Computed values

Formula; Symmetry; Case; Method; Remark; Calculated Eg [eV]; measured
orthorhombic Al₃In₂N₅; Immm; in the Sc₃In₂N₅ lattice; PBEsol; -; 0.9; -
orthorhombic Cs₂AgNbSe₄; Fddd; -; DD-r2SCANH+SOC; -; 3.3; -
tetragonal SrMgO₂; P4/nmm; in the BaMgO₂ lattice; HSE06; -; 4.1; -
trigonal CdHgMn₂Te₄; P3m1; in the CdHgZn₂Te₄ lattice; TASK; -; 1.1; -
rhombohedral Sn₃AsO₄F₃; R3; in the Sn₃PO₄F₃ lattice; LDA; -; 3.3; -
orthorhombic cadmium iron oxide; Imma; in the MgFe₂O₄ lattice; HSE06; -; 2.4; CdFe2O4 (Fd-3m): band gap 2.3 eV (n-type electrode)
orthorhombic BaFe₂Se₃; Pnma; -; r2SCANh; -; 1.9; band gap 0.25 eV (single crystal, 300 K, optical conductivity onset from reflectivity)
hexagonal Zr₂NiSbP; P6₃/mmc; +1.2% biaxial strain parallel to (0001); PBEsol; -; 0.0; -
Cs2ZnF5; P4/mmm; -; PBEsol; -; 0.0; -
triclinic C₁₃H₁₅N₂O₅PS; P1̄; -; HSE06; -; 4.0; -
wurtzite InN; P63mc; -; SCAN; -; 0.0; band gap 0.7 eV (photoluminescence)
monoclinic NaAgCO₃; C2/c; -; HSE06; -; 3.5; -
rhombohedral TlCu₂InCl₆; R3̄; -; HSE06; -; 2.9; -
P2TeS8; C2/m; -; rVV10; doubtful: it relaxed to a cell whose proportions differ from the given one's by over 8%; 0.6; -
monoclinic PdGaTeO₆; C2/c; -; HSE06; -; 1.6; -
triclinic V₃O₄F₂; P1̄; -; r2SCAN+U; -; 0.4; -
orthorhombic Zr₃AlO; Cmcm; (001) in-plane biaxial strain of +1.5%, no out-of-plane cell relaxation; HSE12; -; 0.0; -
monoclinic SnSSe; C2/m; 2D sheet, 1L nanosheet; HSEsol; -; 1.6; SnSSe (alloy, P-3m1): band gap 1.59 eV (nanostructure, diffuse reflectance)
monoclinic Pd₈SbP₂; C2/m; -; HSE06; -; 0.0; -
LiAuSn; P63/mmc; -; r2SCAN; -; 0.0; -
LaBi5O9; Cm; -; HSE06; -; 2.1; -
tetragonal Cs₂NbI₄F₂; I4/mmm; -; HSE06; -; 2.7; -
tetragonal YbFe₂P₂; I4/mmm; -; HSE06; -; 0.0; -
rhombohedral CoIr₃Sb₄Te₄; R3; -2.4% biaxial strain parallel to (0001); HSE03; -; 0.8; -